1. Sr2Ag3In6 [P-62m]: r²SCAN unscreened plasma energy of free electrons 3.53 eV, least unscreened plasma energy over polarisations 2.81 eV, lowest plasmon 10.70 eV, plasmonic quality −ε1/ε2 at 633 nm 0.36, sunlight absorbed by an opaque piece 35 %, daylight through a 10 nm film 24 %
2. BaIrBi2 [Cmcm]: r2SCAN+rVV10 unscreened plasma energy of free electrons 3.12 eV, least unscreened plasma energy over polarisations 2.02 eV, lowest plasmon 11.61 eV, sunlight absorbed by an opaque piece 49 %, daylight through a 10 nm film 31 %, width of hyperbolic range 0.00 eV
3. SrMg2 Laves phase: r²SCAN unscreened plasma energy of free electrons 3.61 eV, least unscreened plasma energy over polarisations 3.46 eV, lowest plasmon 9.48 eV, plasmonic quality −ε1/ε2 at 633 nm 2.1, sunlight absorbed by an opaque piece 24 %, daylight through a 10 nm film 47 %
4. YPd4Sn [C2/m]: r²SCAN unscreened plasma energy of free electrons 4.10 eV, least unscreened plasma energy over polarisations 3.75 eV, plasmonic quality −ε1/ε2 at 633 nm 0.23, sunlight absorbed by an opaque piece 42 %, daylight through a 10 nm film 32 %, width of hyperbolic range 0.00 eV
5. CaAgGa [Imm2]: r²SCAN unscreened plasma energy of free electrons 4.06 eV, least unscreened plasma energy over polarisations 2.94 eV, lowest plasmon 11.76 eV, plasmonic quality −ε1/ε2 at 633 nm 0.29, sunlight absorbed by an opaque piece 39 %, daylight through a 10 nm film 23 %
6. V4AuSiC2 [P-6m2]: r²SCAN unscreened plasma energy of free electrons 3.45 eV, least unscreened plasma energy over polarisations 3.04 eV, lowest plasmon 13.23 eV, plasmonic quality −ε1/ε2 at 633 nm 0.27, sunlight absorbed by an opaque piece 41 %, daylight through a 10 nm film 25 %
7. TbPuPBr2 [P3m1]: r2SCAN+rVV10 unscreened plasma energy of free electrons 1.68 eV, least unscreened plasma energy over polarisations 0.35 eV, lowest plasmon 11.93 eV, sunlight absorbed by an opaque piece 70 %, daylight through a 10 nm film 76 %, width of hyperbolic range 0.01 eV
8. Sr2Pt4ZnSi3 [P-4m2]: r²SCAN unscreened plasma energy of free electrons 4.45 eV, least unscreened plasma energy over polarisations 3.28 eV, lowest plasmon 14.94 eV, plasmonic quality −ε1/ε2 at 633 nm 0.57, sunlight absorbed by an opaque piece 37 %, daylight through a 10 nm film 36 %
9. Sc3Ag2Sn [Cmmm]: r²SCAN unscreened plasma energy of free electrons 3.96 eV, lowest plasmon 12.74 eV, sunlight absorbed by an opaque piece 49 %, daylight through a 10 nm film 34 %, width of hyperbolic range 0.00 eV, mean interband ε2 from 800 to 2500 nm 19
10. Ti3InH [Pm-3m]: r²SCAN unscreened plasma energy of free electrons 2.04 eV, lowest plasmon 6.27 eV, plasmonic quality −ε1/ε2 at 633 nm 0.08, sunlight absorbed by an opaque piece 43 %, daylight through a 10 nm film 26 %, mean interband ε2 from 800 to 2500 nm 40
11. ScZr4S8 [R-3m]: r²SCAN unscreened plasma energy of free electrons 3.51 eV, least unscreened plasma energy over polarisations 2.49 eV, lowest plasmon 1.48 eV, width of clear window above plasmon 0.00 eV, sunlight absorbed by an opaque piece 64 %, daylight through a 10 nm film 70 %
12. CaZnGe [P-6m2]: r²SCAN unscreened plasma energy of free electrons 2.20 eV, least unscreened plasma energy over polarisations 1.26 eV, lowest plasmon 13.36 eV, sunlight absorbed by an opaque piece 54 %, daylight through a 10 nm film 17 %, width of hyperbolic range 0.01 eV
13. LaYCuGa [F-43m]: r²SCAN unscreened plasma energy of free electrons 2.36 eV, lowest plasmon 12.33 eV, plasmonic quality −ε1/ε2 at 633 nm 0.07, sunlight absorbed by an opaque piece 44 %, daylight through a 10 nm film 26 %, mean interband ε2 from 800 to 2500 nm 39
14. rock-salt ZrN [Fm-3m]: r²SCAN unscreened plasma energy of free electrons 8.89 eV, lowest plasmon 3.24 eV, width of clear window above plasmon 0.32 eV, plasmonic quality −ε1/ε2 at 633 nm 10, sunlight absorbed by an opaque piece 10 %, daylight through a 10 nm film 68 % [expt.: ZrN (Fm-3m): plasma energy 7.35 eV (film, 295 K, Drude-Lorentz fit to published optical spectra)]
15. Mg2WB6 [P6/mmm]: r²SCAN unscreened plasma energy of free electrons 4.61 eV, least unscreened plasma energy over polarisations 2.91 eV, lowest plasmon 1.97 eV, width of clear window above plasmon 0.03 eV, sunlight absorbed by an opaque piece 54 %, daylight through a 10 nm film 52 %
16. Y2AgGa9 [P4/mmm]: r²SCAN unscreened plasma energy of free electrons 5.15 eV, least unscreened plasma energy over polarisations 4.02 eV, lowest plasmon 13.94 eV, plasmonic quality −ε1/ε2 at 633 nm 0.46, sunlight absorbed by an opaque piece 27 %, daylight through a 10 nm film 10 %